Simulation summary

LiSr₂Sn₃ (Pmmn)
functional: r²SCAN+rVV10
volume: 29.5 Å^3/atom

BaGe₄ (I4/mmm)
functional: r2SCAN meta-GGA
volume: 24.6 Å^3/atom

NaNbWO₆ (R3), spin-restricted
functional: r2SCAN meta-GGA
volume: 12.8 Å^3/atom

zinc-blende ZnTe
functional: r²SCAN+rVV10
volume: 28.1 Å^3/atom
lab value: volume 28.22 Å³/atom (diffraction)

LiTl₂FeCl₆ (R-3m)
functional: r²SCAN+U+rVV10
volume: 23.6 Å^3/atom

RbGeI₃ (Cc)
functional: r²SCAN+rVV10
volume: 39.2 Å^3/atom
lab value: RbGeI3 (Pm-3m): volume 43.07 Å³/atom (diffraction)

ordered K₀.₅₂₅Na₀.₄₇₅Cl (Imm2)
functional: r²SCAN+rVV10
volume: 26.4 Å^3/atom

Zr2GeO6 (P-1)
functional: DFT (PBE)
volume: 11.5 Å^3/atom

cubic InP (F-43m), P = 6 GPa
functional: DFT (PBEsol)
volume: 23.5 Å^3/atom
lab value: InP (F-43m) at ambient pressure: volume 25.03 Å³/atom (diffraction)

hexagonal antiperovskite Ba₃SbN
functional: r²SCANh
volume: 33.3 Å^3/atom

CsPdSn (P21/m)
functional: r2SCAN meta-GGA
volume: 34.4 Å^3/atom

Mg₆NiZn₂ (P-62m), spin-restricted
functional: r2SCAN meta-GGA
volume: 18.2 Å^3/atom

W₃ReO₁₂ (Cm), P = 5 GPa
functional: r2SCAN meta-GGA
volume: 13.5 Å^3/atom

ordered Ba₀.₅Sr₀.₅O (R-3m)
functional: HSE06+D3
volume: 18.4 Å^3/atom

OsO₂ (P4₂/mnm)
functional: PET-OMAD-S (machine-learned potential)
volume: 10.5 Å^3/atom
lab value: volume 10.75 Å³/atom (diffraction)

Cs₂ScAlS₄ (C2/c)
functional: HSE06 hybrid DFT
volume: 30.8 Å^3/atom